AgSr in Cmcm, no. 63 by DFT-r2SCAN → elastic tensor component C44 19.4 GPa, elastic tensor component C55 16.9 GPa, elastic tensor component C66 15.7 GPa
Nb2PtS6 in C2/m, no. 12 by r2SCAN+rVV10 → elastic tensor component C46 -2.6 GPa
RhTaV2 in Ama2, no. 40 by DFT-r2SCAN → elastic tensor component C44 157 GPa, elastic tensor component C55 89.3 GPa, elastic tensor component C66 90.9 GPa
CuGaNbZn in Pmmm, no. 47 by DFT-r2SCAN → elastic tensor component C44 84.8 GPa, elastic tensor component C55 97.3 GPa, elastic tensor component C66 114 GPa
Ca3Ge2P4 in P2_1/c, no. 14 by DFT-r2SCAN → elastic tensor component C11 105 GPa, elastic tensor component C12 28.1 GPa, elastic tensor component C13 36.2 GPa, elastic tensor component C22 106 GPa, elastic tensor component C23 35.9 GPa, elastic tensor component C33 112 GPa
CuGaSiTi in P4/nmm, no. 129 by DFT-r2SCAN → elastic tensor component C11 229 GPa, elastic tensor component C12 101 GPa, elastic tensor component C13 78.0 GPa, elastic tensor component C33 193 GPa, elastic tensor component C44 88.1 GPa, elastic tensor component C66 119 GPa
ordered FeSe1.5S0.5 in Pm, no. 6 by DFT-r2SCAN → elastic tensor component C44 83.4 GPa, elastic tensor component C55 120 GPa, elastic tensor component C66 116 GPa, elastic tensor component C15 3.8 GPa, elastic tensor component C25 -0.8 GPa, elastic tensor component C35 -3.8 GPa
In2AlF9 in P321 by DFT-r2SCAN → elastic tensor component C11 102 GPa, elastic tensor component C12 10.0 GPa, elastic tensor component C13 67.2 GPa, elastic tensor component C33 130 GPa, elastic tensor component C44 80.9 GPa, elastic tensor component C14 -40.7 GPa
C5H14AsF3O2P2 in P-1, no. 2 by r2SCAN+rVV10 → elastic tensor component C24 2.7 GPa, elastic tensor component C25 0.2 GPa, elastic tensor component C26 1.4 GPa, elastic tensor component C34 0.9 GPa, elastic tensor component C35 -1.4 GPa, elastic tensor component C36 1.0 GPa
BaO4Pt2 in I4_1/a, no. 88 by DFT-r2SCAN (remark: elastically unstable) → elastic tensor component C11 90.9 GPa, elastic tensor component C12 94.6 GPa, elastic tensor component C13 90.2 GPa, elastic tensor component C33 254 GPa, elastic tensor component C44 48.3 GPa, elastic tensor component C66 46.2 GPa
MgFe2(PO4)2(OH)2·8H2O in P-1, no. 2 by r2SCAN+U → elastic tensor component C24 1.8 GPa, elastic tensor component C25 -1.6 GPa, elastic tensor component C26 -2.6 GPa, elastic tensor component C34 11.3 GPa, elastic tensor component C35 -0.9 GPa, elastic tensor component C36 -2.7 GPa
C3CrLa2W in Cm, no. 8 by DFT-r2SCAN → elastic tensor component C46 -4.6 GPa
Ba2O10W3 in C2/m, no. 12 by r2SCAN+U → elastic tensor component C46 -0.4 GPa
B6Ta2Zr in P6/mmm, no. 191 by DFT-r2SCAN → elastic tensor component C11 612 GPa, elastic tensor component C12 112 GPa, elastic tensor component C13 183 GPa, elastic tensor component C33 445 GPa, elastic tensor component C44 241 GPa
Ag2Al2Ba in I4/mmm, no. 139 by DFT-r2SCAN → elastic tensor component C11 89.5 GPa, elastic tensor component C12 20.3 GPa, elastic tensor component C13 39.4 GPa, elastic tensor component C33 65.6 GPa, elastic tensor component C44 31.8 GPa, elastic tensor component C66 6.9 GPa
B4MoTi3 in Pm, no. 6 by DFT-r2SCAN → elastic tensor component C46 5.7 GPa
Sc2Pd3Pt3 in Pmmm by DFT-r2SCAN → elastic tensor component C11 255 GPa, elastic tensor component C12 157 GPa, elastic tensor component C13 150 GPa, elastic tensor component C22 254 GPa, elastic tensor component C23 153 GPa, elastic tensor component C33 252 GPa
AuTm in Cmcm, no. 63 by DFT-r2SCAN → elastic tensor component C44 32.7 GPa, elastic tensor component C55 51.3 GPa, elastic tensor component C66 0.8 GPa
NaI·2H2O in P-1 by r2SCAN+rVV10 → elastic tensor component C44 6.2 GPa, elastic tensor component C55 5.5 GPa, elastic tensor component C66 10.0 GPa, elastic tensor component C14 0.3 GPa, elastic tensor component C15 0.5 GPa, elastic tensor component C16 0.4 GPa
ordered Ga1.75Al0.25O3 in P-1, no. 2 by DFT-r2SCAN → elastic tensor component C11 311 GPa, elastic tensor component C12 108 GPa, elastic tensor component C13 147 GPa, elastic tensor component C22 295 GPa, elastic tensor component C23 147 GPa, elastic tensor component C33 268 GPa
PdPtTiZn in I-4m2, no. 119 by DFT-r2SCAN → elastic tensor component C11 232 GPa, elastic tensor component C12 177 GPa, elastic tensor component C13 158 GPa, elastic tensor component C33 280 GPa, elastic tensor component C44 91.0 GPa, elastic tensor component C66 130 GPa
fcc calcium by DFT-r2SCAN → elastic tensor component C11 22.5 GPa, elastic tensor component C12 15.3 GPa, elastic tensor component C44 16.3 GPa; vs expt.: C11 = 22.8 GPa (single crystal), C12 = 18.22 GPa (inelastic neutron scattering), C44 = 14 GPa (single crystal)
CoFePt in I4mm, no. 107 by DFT-r2SCAN → elastic tensor component C11 259 GPa, elastic tensor component C12 181 GPa, elastic tensor component C13 190 GPa, elastic tensor component C33 264 GPa, elastic tensor component C44 135 GPa, elastic tensor component C66 122 GPa
PdSO3 (palladium sulfite) in P2_1/m, no. 11 by r2SCAN+rVV10 → elastic tensor component C11 32.7 GPa, elastic tensor component C12 19.3 GPa, elastic tensor component C13 38.2 GPa, elastic tensor component C22 325 GPa, elastic tensor component C23 14.3 GPa, elastic tensor component C33 109 GPa